Task: estimate the PET-OMAD-S (machine-learned potential) result for YScCu2Ga2 (space group P-3m1) (remark: without LO-TO splitting).
Answer: highest zone-center phonon frequency 236 cm-1

Task: estimate the PBEsol result for monoclinic Cu2GeS3 ((010) in-plane biaxial strain of +1.5%) (remark: without LO-TO splitting).
Answer: highest zone-center phonon frequency 379 cm-1

Task: estimate the PET-OMat-S (machine-learned potential) result for Ga5N2PAs2 (space group R3m) (remark: without LO-TO splitting).
Answer: highest zone-center phonon frequency 574 cm-1

Q: What does r2SCAN+U give for rhombohedral Ca3FeRhO6 (space group R-3c, #167) (remark: without LO-TO splitting)?
A: The highest zone-center phonon frequency is 660 cm-1.

Q: What does MACE-MPA-0 (machine-learned potential) give for In3GaP2Sb2 (space group C2) (remark: without LO-TO splitting)?
A: The highest zone-center phonon frequency is 316 cm-1.

Q: What does r2SCAN+rVV10 give for CsCu3S2 (space group P-3m1) (remark: without LO-TO splitting)?
A: The highest zone-center phonon frequency is 435 cm-1.

Q: What does r2SCAN give for orthorhombic InAl5As6 (space group C222, #21) (remark: without LO-TO splitting)?
A: The highest zone-center phonon frequency is 385 cm-1.

Q: What does HSE06 give for orthorhombic MnCu5 (space group Cmmm, #65) (remark: without LO-TO splitting)?
A: The highest zone-center phonon frequency is 233 cm-1.

Task: estimate the r2SCAN result for orthorhombic V2Fe (space group Cmcm, #63) (remark: without LO-TO splitting).
Answer: highest zone-center phonon frequency 347 cm-1

Task: estimate the PBEsol result for trigonal Sn2PbSi (space group P3m1, #156) (at 3 GPa) (remark: without LO-TO splitting).
Answer: highest zone-center phonon frequency 427 cm-1

Task: estimate the r2SCAN result for orthorhombic Ca2PtO4 (space group Cmmm, #65) (remark: without LO-TO splitting).
Answer: highest zone-center phonon frequency 544 cm-1

Q: What does PBEsol give for tetragonal TeSe2 (space group P4_12_12, #92) (remark: without LO-TO splitting)?
A: The highest zone-center phonon frequency is 201 cm-1.

Task: estimate the r2SCAN+rVV10 result for rhombohedral Ge2Se3 (space group R-3m, #166) (remark: without LO-TO splitting).
Answer: highest zone-center phonon frequency 263 cm-1

Task: estimate the rVV10 result for rhombohedral ZrSHCl (space group R3m, #160) (under uniaxial strain of -1.2% in the [1-100] direction) (remark: without LO-TO splitting).
Answer: highest zone-center phonon frequency 1338 cm-1

Q: What does MACE-MPA-0 (machine-learned potential) give for monoclinic CaLaO4 (space group Cm, #8) (remark: without LO-TO splitting)?
A: The highest zone-center phonon frequency is 937 cm-1.

Q: What does GAM give for cubic UNi5 (space group F-43m, #216) (+3% equibiaxial strain in (001), other strain components zero) (remark: without LO-TO splitting)?
A: The highest zone-center phonon frequency is 342 cm-1.

Q: What does PBEsol give for tetragonal HfTi2Au (space group P4/mmm, #123) (remark: without LO-TO splitting)?
A: The highest zone-center phonon frequency is 227 cm-1.

Q: What does PBEsol give for tetragonal Sc2GeMoO8 (space group I-4, #82) (remark: without LO-TO splitting)?
A: The highest zone-center phonon frequency is 831 cm-1.

Q: What does r2SCAN give for hexagonal RbY2TlS4 (space group P-6m2, #187) (remark: without LO-TO splitting)?
A: The highest zone-center phonon frequency is 312 cm-1.

Q: What does PBEsol give for perovskite KMgF3 (space group Pm-3m) (remark: without LO-TO splitting)?
A: The highest zone-center phonon frequency is 461 cm-1.
As measured, it has a highest zone-centre phonon of 456.7 cm⁻¹ (single crystal, infrared reflectivity at room temperature).

Task: estimate the PET-MAD-S 1.6 (machine-learned potential) result for tetragonal MgVGe (space group P4/nmm, #129) (at 4 GPa) (remark: without LO-TO splitting).
Answer: highest zone-center phonon frequency 320 cm-1

Task: estimate the r2SCAN result for D019 Ni3Sn (remark: without LO-TO splitting).
Answer: highest zone-center phonon frequency 270 cm-1

Q: What does r2SCAN+D3(BJ) give for C10H12O8 (space group P-1) (remark: without LO-TO splitting)?
A: The highest zone-center phonon frequency is 3212 cm-1.

Task: estimate the HSE12s result for tetragonal ScAg2Ga2 (space group I4/mmm, #139) (lattice fixed to that of YAg2Ga2) (remark: without LO-TO splitting).
Answer: highest zone-center phonon frequency 261 cm-1

Task: estimate the PET-MAD-S 1.6 (machine-learned potential) result for Heusler Fe2GaV ((001) in-plane biaxial strain of -2.25%) (remark: without LO-TO splitting).
Answer: highest zone-center phonon frequency 329 cm-1

Task: estimate the MEAM (force field) result for tetragonal MnFe3Ni12 (space group P4/mmm, #123) (remark: without LO-TO splitting).
Answer: highest zone-center phonon frequency 307 cm-1

Task: estimate the PBEsol result for tetragonal Mg2ZnO3 (space group I4/mmm, #139) (under uniaxial strain of -2.4% in the [110] direction) (remark: without LO-TO splitting).
Answer: highest zone-center phonon frequency 554 cm-1

Q: What does r2SCAN give for monoclinic BaSrCdTeO6 (space group Cm, #8) (lattice fixed to that of BaSrZnTeO6) (remark: without LO-TO splitting)?
A: The highest zone-center phonon frequency is 808 cm-1.

Task: estimate the r2SCAN result for orthorhombic InGaPSb (space group P222_1, #17) (remark: without LO-TO splitting).
Answer: highest zone-center phonon frequency 299 cm-1

Q: What does PBEsol give for rhombohedral BaPbTe2 (space group R-3m, #166) (remark: without LO-TO splitting)?
A: The highest zone-center phonon frequency is 103 cm-1.

Q: What does r2SCAN give for tetragonal LaZnBiO (space group P4/nmm, #129) (remark: without LO-TO splitting)?
A: The highest zone-center phonon frequency is 370 cm-1.

Q: What does PBEsol give for tetragonal AgNaCdSiS4 (space group I-4, #82) (lattice fixed to that of AgCuCdSiS4) (remark: without LO-TO splitting)?
A: The highest zone-center phonon frequency is 546 cm-1.